DFT results

* BaMgF4 (Cmc2_1): DFT (r2SCAN) average atomic volume at 300 K 14.77 Å³ per atom, density at 300 K 4.45 g/cc, static bulk modulus 57 GPa [lab value: volume 14.43 Å³/atom (10 K, diffraction), density 4.539 g/cm³ (orthorhombic, 293 K, X-ray density), bulk modulus 60.65 GPa (orthorhombic, 293 K, adiabatic, Hill average of measured single-crystal constants, ultrasonic pulse)]
* alpha′-Ga2S3 (Cc): DFT (r2SCAN) average atomic volume at 300 K 22.21 Å³ per atom, density at 300 K 3.52 g/cc, static bulk modulus 36 GPa [lab value: volume 21.34 Å³/atom (294 K, diffraction), density 3.77 g/cm³ (monoclinic, wurtzite superstructure), bulk modulus 47 GPa (powder, high-pressure X-ray diffraction)]